Simulation summary

## monoclinic KNaV4O9·2H2O (space group #15)
r2SCAN+U results
bulk modulus K: 49 GPa

## orthorhombic TbCuO3 (space group #62)
r2SCAN+U results
bulk modulus K: 188 GPa

## monoclinic FeGe
r2SCAN meta-GGA results
bulk modulus K: 109 GPa
experimental value: FeGe (cubic B20, P213): bulk modulus = 130 GPa (295 K, high-pressure synchrotron powder diffraction)

## monoclinic Ag2CuFeO4 (space group #12)
r2SCAN+U results
bulk modulus K: 116 GPa

## Ba2Ag2SeS2 (space group C2/m)
r2SCAN+rVV10 results
bulk modulus K: 47 GPa

## monoclinic Sr2Ir(OH)8 (space group #14)
r2SCAN meta-GGA results
bulk modulus K: 60 GPa

## HgP2 (space group P43212)
r2SCAN meta-GGA results
bulk modulus K: 64 GPa

## cubic TiPdCu4 (space group #216)
r2SCAN meta-GGA results
bulk modulus K: 172 GPa

## rhombohedral Hf2GaZn3 (space group #166)
DFT (PBEsol) results
bulk modulus K: 128 GPa

## rhombohedral LaClAt2 (space group #160)
HSE06+D3 results
bulk modulus K: 15 GPa

## orthorhombic NbGaGe (space group #63)
r2SCAN meta-GGA results
bulk modulus K: 145 GPa

## tetragonal Fe3Rh4Ga (space group #123)
r2SCAN meta-GGA results
bulk modulus K: 215 GPa

## orthorhombic La2Co4Cu5Ag (space group #65)
r2SCAN meta-GGA results
bulk modulus K: 108 GPa

## orthorhombic La2CuSi3 (space group #69)
r2SCAN meta-GGA results
bulk modulus K: 94 GPa

## cubic IrGe2 (space group #225)
BLYP results
bulk modulus K: 112 GPa

## edgarbaileyite (Hg6Si2O7)
r2SCAN meta-GGA results
bulk modulus K: 68 GPa

## orthorhombic MgHf2N3 (space group #62)
r2SCAN+rVV10 results
bulk modulus K: 247 GPa

## Y3Ir2AuZn3 (space group P-62m)
r2SCAN meta-GGA results
bulk modulus K: 109 GPa

## orthorhombic GaBr2 (space group #52)
r2SCAN+rVV10 results
bulk modulus K: 14 GPa

## monoclinic KNdP4O12 (space group #15)
r2SCAN meta-GGA results
bulk modulus K: 31 GPa

## rhombohedral Mo2Si3C5 (space group #160)
PET-OMAD-S (machine-learned potential) results
bulk modulus K: 219 GPa

## cubic ordered Si0.25Ge0.75C (space group #215)
DFT (PBEsol) results
bulk modulus K: 195 GPa

## rhombohedral LiIn2GeSb (space group #160)
r2SCAN+rVV10 results
bulk modulus K: 48 GPa

## tetragonal Pd2AgAu9 (space group #123)
r2SCAN meta-GGA results
bulk modulus K: 152 GPa